First-principles data

Boltzmann equation in PET-OMAD, on a structure that the potential relaxed and DFT didn't predicts that tetragonal Ag2CdGeTe4 (I-4, tetragonal) (temperature: 300) has a wave-like tunneling fraction of κL at 300 K from the Boltzmann transport equation with a machine learning potential of 7.36 %, a four-phonon scattering fraction for heat-carrying phonons at 300 K (BTE, MLIP) of 26.1 %, a cutoff MFP giving half of the total lattice thermal conductivity at 300 K by the BTE with a machine-learned force field of 43.7 nm, an a-axis lattice thermal conductivity at 300 K (BTE, machine-learned potential) of 1.22 W m-1 K-1, a κph,b (300 K, MLIP + BTE) of 1.22 W m-1 K-1 and a κL,c(300 K) from MLIP + phonon BTE of 1.18 W m-1 K-1.
Boltzmann equation in PET-MAD, on a structure that the potential relaxed and DFT didn't predicts that LiGaO2 (R-3m) (temperature: 300) has a wave-like tunneling fraction of κL at 300 K from the Boltzmann transport equation with a machine learning potential of 4.00 %, a four-phonon scattering fraction for heat-carrying phonons at 300 K (BTE, MLIP) of 10.0 %, a cutoff MFP giving half of the total lattice thermal conductivity at 300 K by the BTE with a machine-learned force field of 15.3 nm, an a-axis lattice thermal conductivity at 300 K (BTE, machine-learned potential) of 11.97 W m-1 K-1, a κph,b (300 K, MLIP + BTE) of 11.97 W m-1 K-1 and a κL,c(300 K) from MLIP + phonon BTE of 5.68 W m-1 K-1. When LiGaO2 (Pna21) is measured, the thermal conductivity is 17 W/(m K) (single crystal, 295 K, 3-omega).
Boltzmann equation in PET-MAD, on a structure that the potential relaxed and DFT didn't predicts that tetragonal KB5C (P4mm, tetragonal) (temperature: 300) has a wave-like tunneling fraction of κL at 300 K from the Boltzmann transport equation with a machine learning potential of 0.78 %, a four-phonon scattering fraction for heat-carrying phonons at 300 K (BTE, MLIP) of 4.3 %, a cutoff MFP giving half of the total lattice thermal conductivity at 300 K by the BTE with a machine-learned force field of 65.6 nm, an a-axis lattice thermal conductivity at 300 K (BTE, machine-learned potential) of 38.92 W m-1 K-1, a κph,b (300 K, MLIP + BTE) of 38.92 W m-1 K-1 and a κL,c(300 K) from MLIP + phonon BTE of 43.61 W m-1 K-1.
Boltzmann equation in PET-MAD, on a structure that the potential relaxed and DFT didn't gives tetragonal LuVRh2SbAs (P-4m2, tetragonal) (temperature: 300) a wave-like tunneling fraction of κL at 300 K from the Boltzmann transport equation with a machine learning potential of 1.35 %, a four-phonon scattering fraction for heat-carrying phonons at 300 K (BTE, MLIP) of 3.4 %, a cutoff MFP giving half of the total lattice thermal conductivity at 300 K by the BTE with a machine-learned force field of 51.9 nm, an a-axis lattice thermal conductivity at 300 K (BTE, machine-learned potential) of 7.24 W m-1 K-1, a κph,b (300 K, MLIP + BTE) of 7.24 W m-1 K-1 and a κL,c(300 K) from MLIP + phonon BTE of 5.69 W m-1 K-1.
Boltzmann equation in PET-MAD, on a structure that the potential relaxed and DFT didn't gives cubic BeS (beryllium sulfide) (F-43m, cubic) (temperature: 300) a wave-like tunneling fraction of κL at 300 K from the Boltzmann transport equation with a machine learning potential of 0.62 %, a four-phonon scattering fraction for heat-carrying phonons at 300 K (BTE, MLIP) of 5.6 %, a cutoff MFP giving half of the total lattice thermal conductivity at 300 K by the BTE with a machine-learned force field of 205.3 nm, an a-axis lattice thermal conductivity at 300 K (BTE, machine-learned potential) of 164.04 W m-1 K-1, a κph,b (300 K, MLIP + BTE) of 164.04 W m-1 K-1 and a κL,c(300 K) from MLIP + phonon BTE of 164.04 W m-1 K-1.
Boltzmann equation in PET-MAD, on a structure that the potential relaxed and DFT didn't predicts that MgCdS2 (P-4m2) (temperature: 300) has a wave-like tunneling fraction of κL at 300 K from the Boltzmann transport equation with a machine learning potential of 1.16 %, a four-phonon scattering fraction for heat-carrying phonons at 300 K (BTE, MLIP) of 13.6 %, a cutoff MFP giving half of the total lattice thermal conductivity at 300 K by the BTE with a machine-learned force field of 94.3 nm, an a-axis lattice thermal conductivity at 300 K (BTE, machine-learned potential) of 10.09 W m-1 K-1, a κph,b (300 K, MLIP + BTE) of 10.09 W m-1 K-1 and a κL,c(300 K) from MLIP + phonon BTE of 6.16 W m-1 K-1.
Boltzmann equation in PET-OMat, on a structure that the potential relaxed and DFT didn't predicts that KGdO2 (R-3m) (temperature: 300) has a wave-like tunneling fraction of κL at 300 K from the Boltzmann transport equation with a machine learning potential of 2.88 %, a four-phonon scattering fraction for heat-carrying phonons at 300 K (BTE, MLIP) of 11.1 %, a cutoff MFP giving half of the total lattice thermal conductivity at 300 K by the BTE with a machine-learned force field of 20.5 nm, an a-axis lattice thermal conductivity at 300 K (BTE, machine-learned potential) of 7.58 W m-1 K-1, a κph,b (300 K, MLIP + BTE) of 7.58 W m-1 K-1 and a κL,c(300 K) from MLIP + phonon BTE of 2.60 W m-1 K-1.
Boltzmann equation in PET-OMat, on a structure that the potential relaxed and DFT didn't gives cubic CsRbNi2Cr3O12 (P213, cubic) (temperature: 300) a wave-like tunneling fraction of κL at 300 K from the Boltzmann transport equation with a machine learning potential of 67.43 %, a four-phonon scattering fraction for heat-carrying phonons at 300 K (BTE, MLIP) of 23.1 %, a cutoff MFP giving half of the total lattice thermal conductivity at 300 K by the BTE with a machine-learned force field of 13.5 nm, an a-axis lattice thermal conductivity at 300 K (BTE, machine-learned potential) of 0.76 W m-1 K-1, a κph,b (300 K, MLIP + BTE) of 0.76 W m-1 K-1 and a κL,c(300 K) from MLIP + phonon BTE of 0.76 W m-1 K-1.
Boltzmann equation in PET-MAD, on a structure that the potential relaxed and DFT didn't predicts that tetragonal SnF4 (tin(IV) fluoride) (I4/mmm, tetragonal) (temperature: 300) has a wave-like tunneling fraction of κL at 300 K from the Boltzmann transport equation with a machine learning potential of 5.16 %, a four-phonon scattering fraction for heat-carrying phonons at 300 K (BTE, MLIP) of 15.0 %, a cutoff MFP giving half of the total lattice thermal conductivity at 300 K by the BTE with a machine-learned force field of 15.2 nm, an a-axis lattice thermal conductivity at 300 K (BTE, machine-learned potential) of 8.43 W m-1 K-1, a κph,b (300 K, MLIP + BTE) of 8.43 W m-1 K-1 and a κL,c(300 K) from MLIP + phonon BTE of 1.40 W m-1 K-1.
Boltzmann equation in PET-MAD, on a structure that the potential relaxed and DFT didn't gives magnesite (magnesium carbonate) (temperature: 300) a wave-like tunneling fraction of κL at 300 K from the Boltzmann transport equation with a machine learning potential of 2.18 %, a four-phonon scattering fraction for heat-carrying phonons at 300 K (BTE, MLIP) of 12.6 %, a cutoff MFP giving half of the total lattice thermal conductivity at 300 K by the BTE with a machine-learned force field of 20.8 nm, an a-axis lattice thermal conductivity at 300 K (BTE, machine-learned potential) of 17.05 W m-1 K-1, a κph,b (300 K, MLIP + BTE) of 17.05 W m-1 K-1 and a κL,c(300 K) from MLIP + phonon BTE of 18.02 W m-1 K-1. In experiments on it, the thermal conductivity is 5.83 W/(m K) (magnesite, polycrystal, 298 K) and the thermal conductivity is 5.83 W/(m K) (magnesite).
Boltzmann equation in PET-MAD, on a structure that the potential relaxed and DFT didn't predicts that CdGeP2 (I-42d) (temperature: 300) has a wave-like tunneling fraction of κL at 300 K from the Boltzmann transport equation with a machine learning potential of 0.87 %, a four-phonon scattering fraction for heat-carrying phonons at 300 K (BTE, MLIP) of 11.9 %, a cutoff MFP giving half of the total lattice thermal conductivity at 300 K by the BTE with a machine-learned force field of 317.7 nm, an a-axis lattice thermal conductivity at 300 K (BTE, machine-learned potential) of 13.19 W m-1 K-1, a κph,b (300 K, MLIP + BTE) of 13.19 W m-1 K-1 and a κL,c(300 K) from MLIP + phonon BTE of 12.68 W m-1 K-1. Experimentally, it has a thermal conductivity of 11 W/(m K) (chalcopyrite, 300 K) and a thermal conductivity of 11 W/(m K) (298 K).